When α-Zr (space group No. 194) is calculated with PBEsol, the phonon-limited in-plane resistivity ρab at 300 K is 54.01 uOhm cm, the c-axis ρe-ph at 300 K is 44.99 uOhm cm, the electron-phonon mass enhancement parameter λ is 0.748 and the average distance an electron travels between collisions at 300 K is 3.097 nm. When it is measured, the resistivity is 40 μΩ cm (hexagonal, 273 K), the resistivity is 40 μΩ cm (α hcp) and the electron–phonon coupling constant is 0.41 (empirical value). We ran PBEsol on TaTiC2 (space group P4/mmm) (1 + 1 superlattice) and found that its phonon-limited in-plane resistivity ρab at 300 K is 14.08 uOhm cm, its c-axis ρe-ph at 300 K is 12.85 uOhm cm, its electron-phonon mass enhancement parameter λ is 0.478 and its average distance an electron travels between collisions at 300 K is 7.148 nm. We ran PBEsol on MoTaC2 (space group P-3m1) (on the lattice of MoVC2) and found that its phonon-limited in-plane resistivity ρab at 300 K is 22.74 uOhm cm, its c-axis ρe-ph at 300 K is 24.32 uOhm cm, its electron-phonon mass enhancement parameter λ is 0.722 and its average distance an electron travels between collisions at 300 K is 3.890 nm. When L10 PdAg (space group No. 123) is calculated with PBEsol, the phonon-limited in-plane resistivity ρab at 300 K is 2.129 uOhm cm, the c-axis ρe-ph at 300 K is 2.135 uOhm cm, the electron-phonon mass enhancement parameter λ is 0.106 and the average distance an electron travels between collisions at 300 K is 48.77 nm. We ran PBEsol on AlB2-type HfB2 (space group P6/mmm) and found that its phonon-limited in-plane resistivity ρab at 300 K is 4.456 uOhm cm, its c-axis ρe-ph at 300 K is 5.551 uOhm cm, its electron-phonon mass enhancement parameter λ is 0.124 and its average distance an electron travels between collisions at 300 K is 48.64 nm. Experiment gives it a resistivity of 9 μΩ cm (hexagonal) and a resistivity of 10 μΩ cm. When NaCl-type LaS (-2.4% biaxial strain in the (001) plane) is calculated with PBEsol (remark: doubtful), the phonon-limited in-plane resistivity ρab at 300 K is 11.96 uOhm cm, the c-axis ρe-ph at 300 K is 14.79 uOhm cm and the electron-phonon mass enhancement parameter λ is 0.364. When unstrained LaS (NaCl type, Fm-3m) is measured, the resistivity is 30 μΩ cm. When unstrained LaS (cubic, Fm-3m) is measured, the resistivity is 25 μΩ cm. When rutile-type IrO₂ (at 6 GPa) is calculated with PBEsol, the phonon-limited in-plane resistivity ρab at 300 K is 6.538 uOhm cm, the c-axis ρe-ph at 300 K is 10.63 uOhm cm, the electron-phonon mass enhancement parameter λ is 0.155 and the average distance an electron travels between collisions at 300 K is 17.11 nm. Measurements on IrO2 (rutile, P42/mnm) at ambient pressure find a resistivity of 28 μΩ cm (single crystal, in the basal plane, 300 K, resistivity) and a resistivity of 49 μΩ cm (single crystal, along c, 300 K, resistivity). When Cu (-0.8% biaxial strain in the (001) plane) is calculated with PBEsol, the phonon-limited in-plane resistivity ρab at 300 K is 1.656 uOhm cm, the c-axis ρe-ph at 300 K is 1.651 uOhm cm, the electron-phonon mass enhancement parameter λ is 0.117 and the average distance an electron travels between collisions at 300 K is 40.66 nm. In the lab, unstrained Cu (Fm-3m) shows a resistivity of 1.69 μΩ cm (293 K, pure) and an electron–phonon coupling constant of 0.08 (femtosecond pump-probe reflectivity). In the lab, unstrained Cu (fcc, Fm-3m) shows a resistivity of 1.7 μΩ cm (293 K). When hexagonal CaCu₅ (space group No. 191) (on the lattice of CaPd5) is calculated with PBEsol, the phonon-limited in-plane resistivity ρab at 300 K is 14.14 uOhm cm, the electron-phonon mass enhancement parameter λ is 0.380 and the average distance an electron travels between collisions at 300 K is 9.874 nm. We ran PBEsol on V2AlC MAX phase (space group P63/mmc) (at 9 GPa) and found that its phonon-limited in-plane resistivity ρab at 300 K is 10.72 uOhm cm, its c-axis ρe-ph at 300 K is 50.21 uOhm cm, its electron-phonon mass enhancement parameter λ is 0.273 and its average distance an electron travels between collisions at 300 K is 8.719 nm. In the lab, V2AlC (211 MAX phase, P63/mmc) at ambient pressure shows a resistivity of 25 μΩ cm (300 K). In the lab, V2AlC (P63/mmc) at ambient pressure shows a resistivity of 25 μΩ cm (300 K). We ran PBEsol on IrAl2 (space group P4/mmm) and found that its phonon-limited in-plane resistivity ρab at 300 K is 7.976 uOhm cm, its c-axis ρe-ph at 300 K is 15.73 uOhm cm, its electron-phonon mass enhancement parameter λ is 0.482 and its average distance an electron travels between collisions at 300 K is 15.16 nm. We ran PBEsol on tetragonal TaWSi₄ (space group No. 123) and found that its phonon-limited in-plane resistivity ρab at 300 K is 11.19 uOhm cm, its c-axis ρe-ph at 300 K is 39.73 uOhm cm, its electron-phonon mass enhancement parameter λ is 0.183 and its average distance an electron travels between collisions at 300 K is 15.78 nm. When hexagonal Ti₂CS (space group No. 194) (-1% biaxial strain in the (0001) plane) is calculated with PBEsol, the phonon-limited in-plane resistivity ρab at 300 K is 13.15 uOhm cm, the c-axis ρe-ph at 300 K is 15.13 uOhm cm and the average distance an electron travels between collisions at 300 K is 21.91 nm. Measurements on unstrained Ti2CS (211 MAX phase, P63/mmc) find a resistivity of 52 μΩ cm (300 K). When PdCuSnSb (space group P3m1) (on the lattice of PdAuSnSb) is calculated with PBEsol, the phonon-limited in-plane resistivity ρab at 300 K is 13.45 uOhm cm, the c-axis ρe-ph at 300 K is 21.37 uOhm cm, the electron-phonon mass enhancement parameter λ is 0.532 and the average distance an electron travels between collisions at 300 K is 7.549 nm. We ran PBEsol on HfZrC2 (space group P4/mmm) (1 + 1 superlattice) and found that its phonon-limited in-plane resistivity ρab at 300 K is 15.77 uOhm cm, its c-axis ρe-ph at 300 K is 15.65 uOhm cm, its electron-phonon mass enhancement parameter λ is 0.175 and its average distance an electron travels between collisions at 300 K is 22.45 nm. We ran PBEsol on rock-salt ScS (space group Fm-3m) (+3% biaxial strain in the (111) plane, other dimensions held) (remark: doubtful) and found that its phonon-limited in-plane resistivity ρab at 300 K is 45.94 uOhm cm, its c-axis ρe-ph at 300 K is 45.48 uOhm cm, its electron-phonon mass enhancement parameter λ is 1.116 and its average distance an electron travels between collisions at 300 K is 2.062 nm. As measured, unstrained ScS (Fm-3m) has a resistivity of 20 μΩ cm (300 K). As measured, unstrained ScS (rocksalt, Fm-3m) has an electron–phonon coupling constant of 0.61 (ceramic, by McMillan's formula, specific heat with McMillan formula).